DFT results

Compound, Symmetry, Case, Functional, Calculated band gap [eV], experimental value
CoSe2, No. 12, at 6 gigapascals, GGA-PBEsol, 0.00, "CoSe2 (pyrite, Pa-3) at ambient pressure: band gap 0 eV (a metal, no gap)"
tetragonal KBH4, -, -, GW (G0W0 from r2SCAN), 9.76, -
RbPHS3, No. 12, -, HSE, 3.36, -
Lu2Pb2O7, Fd-3m, on the lattice of Lu2Ru2O7, HSE, 2.97, -
ZrTa2Se6, C2/m, -, HSE, 0.00, -
RuAsSe, No. 4, "(100) face, 11.2 Å thick film", mTASK, 0.39, -
LiAsSe2, No. 9, -, HSE, 1.28, band gap 1.11 eV (powder)
InTlLiCl6, No. 149, -, HSE, 0.54, -